Computed values

PBEsol predicts that La2PdPtGe4Si2 [P4mm, #99] has an average volume per atom of 19 Å^3/atom. r2SCAN+U predicts that MnRu2O4 [I41md] has an average volume per atom of 11 Å^3/atom. PBE predicts that lithium chromium telluride (Li3Cr5Te8) [P-3m1, #164] has an average volume per atom of 23 Å^3/atom. r²SCAN predicts that strontium zinc phosphide (SrZn2P2) [P-3m1, #164] has an average volume per atom of 20 Å^3/atom. PBE gives KF [Fm-3m] an average volume per atom of 20 Å^3/atom. As measured, it has a volume of 19.11 Å³/atom (diffraction). r²SCAN predicts that Eu2SbAs [R-3m] has an average volume per atom of 31 Å^3/atom. r²SCAN predicts that intermetallic AcCu [Pnma, #62] has an average volume per atom of 28 Å^3/atom. r²SCAN gives intermetallic Li3IrPd2 [P-6m2, #187] an average volume per atom of 14 Å^3/atom. PBEsol gives Ge3Si [P-4m2, #115] (biaxially strained by +3% in the (001) plane) an average volume per atom of 23 Å^3/atom. r²SCAN predicts that Ruddlesden-Popper strontium orthotitanate (biaxially strained by -3% in the (001) plane) has an average volume per atom of 13 Å^3/atom. In the lab, unstrained Sr2TiO4 (I4/mmm) shows a volume of 13.58 Å³/atom (diffraction). r²SCAN gives intermetallic BaNi2 [P2_1/m, #11] an average volume per atom of 28 Å^3/atom. r²SCAN predicts that AgNiF3 [I4/mcm] has an average volume per atom of 12 Å^3/atom.